Computed values

Crystal  Symmetry  Theory  Electronic band gap Eg at the r²SCAN+SOC level [eV]  measured
WSeBr₄  #9  r2SCAN with spin-orbit coupling  1.32  -
TlF  #44  r2SCAN with spin-orbit coupling  2.77  -
c-Na₃SbS₄  -  r2SCAN with spin-orbit coupling  2.38  -
NaZnAs  #62  r2SCAN with spin-orbit coupling  1.07  -
Li₂Zn₂GeTe₅  #5  r2SCAN with spin-orbit coupling  1.09  -
Lu₂GeTe₄  #227  r2SCAN with spin-orbit coupling  0.85  -
Ag₂Se  #84  r2SCAN with spin-orbit coupling  1.13  Ag2Se (P212121): band gap 0.2 eV (polycrystal)
PbIn₂Te₄  #82  r2SCAN with spin-orbit coupling  1.01  -
TlAlSBr₂  #19  r2SCAN with spin-orbit coupling  3.25  -
Cs₂PtI₆  #225  r2SCAN with spin-orbit coupling  0.65  band gap 1.3 eV (powder, experimental gap)
LiSbS₂  #9  r2SCAN with spin-orbit coupling  0.80  -
TlPb₃S₃F  #160  r2SCAN with spin-orbit coupling  0.40  -
RbKCeTeO₆  #146  r2SCAN with spin-orbit coupling  2.20  -